Crystal	Space group	Case	Theory	Remark	Cell volume per atom [A^3/atom]	expt.
Co4YBaP4	P4/mmm	under 3 GPa	MACE-MPA-0 (machine-learned potential)	-	15.5	-
C10H9CuN2O8	P-1	-	r2SCAN+rVV10	-	9.0	-
RuCo3Rh2	P-1	-	SevenNet-l3i5 (machine-learned potential)	doubtful: it relaxed to a cell whose proportions differ from the given one's by over 8%	12.6	-
AlN2O6F	P4bm	-	r2SCAN+rVV10	-	11.7	-
NbHf2B6	P6/mmm	-	r2SCAN	-	9.7	-
Ti3Ag	Pm-3n	-	r2SCAN	-	16.9	Ti3Ag (P4/mmm): volume = 17.31 Å³/atom (diffraction)
W2MoHf3N6	R32	-	r2SCAN	-	12.6	-
MgLi2GeS4	I-4	-	r2SCAN	-	20.9	-
PtNiHf2	P2_1/m	-	r2SCAN	-	17.4	-
Tc3GeAs6	R-3m	-	r2SCAN+rVV10	-	16.5	-
PdSe2	P21/c	-2% biaxial strain in the (001) plane	optB88-vdW	-	22.3	unstrained PdSe2 (Pbca): volume = 21.20 Å³/atom (diffraction)
Ga2Cu2Ca	I4/mmm	-	r2SCAN	-	17.6	-
Tl3Bi2NpTe6	C2/m	-	r2SCAN+rVV10	-	35.2	-
Zn4RhSr	Pmma	-	r2SCAN	-	19.3	-
Pb4MgS4Se	C2/m	-	LC-ωPBE+SOC	-	25.1	-
Fe4YGe2	Pnnm	without spin polarization	r2SCAN	-	13.7	-
Sr3YNi2O8	Amm2	-	r2SCAN+U	-	12.4	-
BaZnAs2O5	C2/c	-	r2SCAN	-	17.2	-
KAlMo2O8	P-3m1	-	r2SCAN	-	15.6	-
beta-Si3N4	P6_3/m	under 6 GPa	PBEsol	-	10.2	Si3N4 (P63/m) at ambient pressure: volume = 10.39 Å³/atom (200 K, diffraction)
Pd7V	I4/mmm	-	MEAM (force field)	-	14.6	-
CuNi2Mn3	P-3m1	-	r2SCAN	-	12.6	-
Au2SrBaAs2	Pnnm	-	r2SCAN	-	26.2	-
FeTiSb4	P4/nbm	-	r2SCAN	-	21.4	-